Computed values

| formula | symmetry | case | experiment | theory | remark | calculated bandgap energy [eV] |
|---|---|---|---|---|---|---|
| K3Cu3P2 | R-3m | - | - | HSE | - | 2.08 |
| L12 SnNi3 | - | under biaxial strain of +0.5% in the (001) plane | unstrained SnNi3 (P63/mmc): band gap 0 eV (metallic, no gap) | HSE | - | 0.00 |
| intermetallic Ca6In5Ga | #65 | - | - | r²SCAN | - | 0.00 |
| Nb4KO5F | #123 | - | - | HSE | - | 0.00 |
| ordered BCl1.5I1.5 | #6 | at a pressure of 3 GPa | - | r2SCANh | - | 3.57 |
| Ba5P2OSe | Cmc21 | - | - | HSE | - | 1.25 |
| Ge3As2P | C2/m | - | - | HSE | - | 1.09 |
| CdCN2 | #166 | - | - | rev-vdW-DF2 | - | 2.28 |
| C13H7F4N | #7 | - | - | r2SCAN+rVV10 | - | 2.42 |
| copper iodide CuI | #12 | - | CuI (F-43m): band gap 3.0 eV (approximate) | HSE | - | 1.08 |
| HfWNbC3 | P3m1 | on the lattice of TiWNbC3 | - | HSE | - | 0.00 |
| MgZr4O9 | C2/m | - | - | HSE | - | 5.31 |
| yttrium zirconium oxide Y2Zr4O11 | #8 | - | - | G0W0 with spin-orbit coupling | - | 6.09 |
| AlSiCN | #26 | - | - | HSE | - | 3.88 |
| Na2DyIO6 | P21/c | - | - | HSE | 4f levels left out | 4.65 |
| CuAuAgPSe4 | #82 | - | - | r²SCAN | - | 0.22 |